Computed values

With r2SCAN, we obtain for antiperovskite Ti3InC (on the lattice of Ti3AlC) a frequency of the lowest Γ-point optical mode (negative values denote imaginary frequencies) of 181.8 cm^-1, a λ of 0.287 and an electronic mean free path ℓ at room temperature of 4.147 nm.
When unstrained LaH2 (Fm-3m) is measured, the resistivity is 30 μΩ cm (295 K). With PBEsol, we obtain for fluorite-type LaH2 (space group Fm-3m) (+1% biaxial strain in the (001) plane) a frequency of the lowest Γ-point optical mode (negative values denote imaginary frequencies) of 827.3 cm^-1, a ρab (phonon-limited, 300 K) of 16.97 μΩ-cm, a phonon-limited resistivity along the c axis at room temperature of 15.88 μΩ-cm, a λ of 0.198 and an electronic mean free path ℓ at room temperature of 10.39 nm.
Calculations on hexagonal close-packed zirconium with PBE yield a frequency of the lowest Γ-point optical mode (negative values denote imaginary frequencies) of 68.34 cm^-1.
Calculations on trigonal yttrium oxide sulfide with PBEsol yield a frequency of the lowest Γ-point optical mode (negative values denote imaginary frequencies) of 140.7 cm^-1, a κl,avg (300 K) of 15.56 W/(m K), a lattice thermal conductivity perpendicular to the c axis at room temperature of 17.30 W/(m K), a lattice thermal conductivity κL along c at room temperature of 12.10 W/(m K) and an average lattice thermal conductivity of the isotopically pure crystal at room temperature of 15.63 W/(m K).
Calculations on a sheet of CdI2 with PET-MAD-S 1.6 (machine-learned potential) yield a frequency of the lowest Γ-point optical mode (negative values denote imaginary frequencies) of 50.56 cm^-1.
With PET-OMAD-S (machine-learned potential), we obtain for hcp Sc (space group P63/mmc) (-4.5% uniaxial strain along [0001], other dimensions held) a frequency of the lowest Γ-point optical mode (negative values denote imaginary frequencies) of 140.5 cm^-1.
Experimentally, unstrained YIn3 (Pm-3m) has a resistivity of 8 μΩ cm (single crystal, 295 K, four-wire resistance). With PBEsol, we obtain for AuCu3-type YIn3 (space group Pm-3m) (-0.5% biaxial strain in the (001) plane) a frequency of the lowest Γ-point optical mode (negative values denote imaginary frequencies) of 94.88 cm^-1, a ρab (phonon-limited, 300 K) of 12.22 μΩ-cm, a phonon-limited resistivity along the c axis at room temperature of 12.88 μΩ-cm, a λ of 0.450 and an electronic mean free path ℓ at room temperature of 9.852 nm.
Calculations on TiW2 (space group I4/mmm) with PBEsol yield a frequency of the lowest Γ-point optical mode (negative values denote imaginary frequencies) of 157.0 cm^-1, a ρab (phonon-limited, 300 K) of 9.703 μΩ-cm, a phonon-limited resistivity along the c axis at room temperature of 21.59 μΩ-cm, a λ of 0.562 and an electronic mean free path ℓ at room temperature of 6.858 nm.
Calculations on TiWRuIr (space group P4mm) with MACE-MPA-0 (machine-learned potential) yield a frequency of the lowest Γ-point optical mode (negative values denote imaginary frequencies) of 71.27 cm^-1.
With r2SCAN, we obtain for L12 Ni3Ge a frequency of the lowest Γ-point optical mode (negative values denote imaginary frequencies) of 170.3 cm^-1.
With PBEsol, we obtain for calcium cyanamide (space group R-3m) a frequency of the lowest Γ-point optical mode (negative values denote imaginary frequencies) of 249.6 cm^-1.
Calculations on B2 CuZn (-1% biaxial strain in the (111) plane) with PBEsol yield a frequency of the lowest Γ-point optical mode (negative values denote imaginary frequencies) of 205.7 cm^-1.
Calculations on ceria (cerium(IV) oxide) (+2% biaxial strain in the (001) plane) with r2SCAN yield a frequency of the lowest Γ-point optical mode (negative values denote imaginary frequencies) of 246.0 cm^-1.
Calculations on NiSi2 (space group Fm-3m) with PBEsol yield a frequency of the lowest Γ-point optical mode (negative values denote imaginary frequencies) of 310.3 cm^-1, a λ of 0.270 and an electronic mean free path ℓ at room temperature of 13.37 nm.
As measured, TiAl (phase not stated) has a resistivity of 48.5 μΩ cm (fused sample). With r2SCAN, we obtain for γ-titanium aluminide a frequency of the lowest Γ-point optical mode (negative values denote imaginary frequencies) of 278.3 cm^-1, a ρab (phonon-limited, 300 K) of 14.51 μΩ-cm, a phonon-limited resistivity along the c axis at room temperature of 26.51 μΩ-cm, a λ of 0.384 and an electronic mean free path ℓ at room temperature of 6.112 nm.
With PBEsol, we obtain for AlRhCu6 (space group P-6m2) a frequency of the lowest Γ-point optical mode (negative values denote imaginary frequencies) of 101.0 cm^-1, a ρab (phonon-limited, 300 K) of 13.66 μΩ-cm, a phonon-limited resistivity along the c axis at room temperature of 4.830 μΩ-cm, a λ of 0.182 and an electronic mean free path ℓ at room temperature of 15.29 nm.